{"formula": "Ba7O6", "sg": "I4/mmm", "xc": "optB86b-vdW", "volume [Å³/atom]": 22.9}
{"formula": "ZrPd2In", "sg": "P6_3/mmc", "xc": "GAM", "volume [Å³/atom]": 19.5}
{"formula": "La2SeSO6Cl2", "sg": "Pm", "xc": "LDA", "volume [Å³/atom]": 21.9}
{"formula": "Rh2Zr3Cd", "sg": "Fmmm", "xc": "r²SCAN", "volume [Å³/atom]": 21.4}
{"formula": "Sr5Ga5Sn", "sg": "P-6m2", "xc": "r²SCAN", "volume [Å³/atom]": 27.6}
{"formula": "SrAu6Ge4", "sg": "I-42m", "xc": "r²SCAN", "volume [Å³/atom]": 21.0}
{"formula": "Ca4ZrN3", "sg": "P2_1/m", "xc": "r²SCAN", "volume [Å³/atom]": 19.6}
{"formula": "ordered Na0.5Li0.5AuF4", "sg": "C2/m", "xc": "PBEsol", "volume [Å³/atom]": 14.4}
{"formula": "Au2HgSiSSe3", "sg": "Cm", "xc": "PBEsol", "remark": "doubtful: it relaxed to a cell whose proportions differ from the given one's by over 8%", "volume [Å³/atom]": 23.6}
{"formula": "Rb2PdF6", "sg": "P-3m1", "lab value": "Rb2PdF6 (Fm-3m): volume 17.48 Å³/atom (diffraction)", "xc": "BLYP", "volume [Å³/atom]": 18.2}
{"formula": "LaYNi4Ga2", "sg": "P-6m2", "xc": "r²SCAN", "volume [Å³/atom]": 17.3}
{"formula": "(NH4)6K3Mg7Ru2F27", "sg": "P-3", "xc": "HSE06", "volume [Å³/atom]": 8.8}
{"formula": "PdPtIn2", "sg": "Immm", "xc": "PBEsol", "volume [Å³/atom]": 17.3}
{"formula": "LiTa6O15", "sg": "Pmc21", "xc": "HSE06", "volume [Å³/atom]": 13.2}
{"formula": "Mn6O7F5", "sg": "Cm", "xc": "r2SCAN+U", "volume [Å³/atom]": 11.0}
{"formula": "AlO(OH)", "sg": "Cmc21", "lab value": "volume 8.16 Å³/atom (diffraction)", "xc": "r2SCAN+rVV10", "volume [Å³/atom]": 7.9}
{"formula": "NpSb2O6", "sg": "C2/m", "xc": "r2SCAN+rVV10", "volume [Å³/atom]": 14.7}
{"formula": "Cs2Ca9S9BrCl", "sg": "P4/mmm", "xc": "r²SCAN", "volume [Å³/atom]": 27.2}
{"formula": "Na2CdSnSe4", "sg": "I-4", "xc": "r²SCAN", "volume [Å³/atom]": 30.6}
{"formula": "BiMoO4", "sg": "I-4m2", "xc": "r2SCAN+rVV10", "volume [Å³/atom]": 15.3}
{"formula": "Zr5Mn", "sg": "Cmmm", "xc": "r²SCAN", "volume [Å³/atom]": 21.1}
{"formula": "ScZr2N2Te", "sg": "P6_3/mmc", "xc": "r²SCAN", "volume [Å³/atom]": 15.3}
{"formula": "NaPdF3", "sg": "P2_1/m", "xc": "r²SCAN", "volume [Å³/atom]": 14.0}
{"formula": "CdSn2I3Br3", "sg": "Cm", "xc": "rVV10", "volume [Å³/atom]": 36.3}
{"formula": "CdTa3B8", "sg": "P6/mmm", "xc": "r2SCAN-L", "remark": "doubtful: it relaxed to a cell whose proportions differ from the given one's by over 8%", "volume [Å³/atom]": 10.6}
{"formula": "α-lead(II) oxide", "case": "under uniaxial strain of -3% in the [001] direction", "lab value": "unstrained PbO (P4/nmm): volume 19.88 Å³/atom (300 K, diffraction)", "xc": "r2SCAN+rVV10", "volume [Å³/atom]": 19.4}
{"formula": "BaYZrPdAu", "sg": "C2/m", "xc": "r²SCAN", "volume [Å³/atom]": 26.1}
{"formula": "Fe3Co2", "sg": "P4/mmm", "xc": "EAM (force field)", "volume [Å³/atom]": 11.4}
{"formula": "ordered Mg0.5Cd0.5S0.5Se0.5", "sg": "R3m", "case": "under uniaxial strain of +0.75% in the [0001] direction", "xc": "MACE-MPA-0 (machine-learned potential)", "volume [Å³/atom]": 26.8}
{"formula": "ZrCoZn", "sg": "Cmcm", "xc": "HSE06", "volume [Å³/atom]": 15.2}
{"formula": "Si2Sb2Te3Se3", "sg": "P1", "xc": "optB86b-vdW", "volume [Å³/atom]": 29.3}
{"formula": "(S8)3(AsI3)", "sg": "R3m", "lab value": "volume 27.84 Å³/atom (diffraction)", "xc": "r2SCAN+rVV10", "volume [Å³/atom]": 27.1}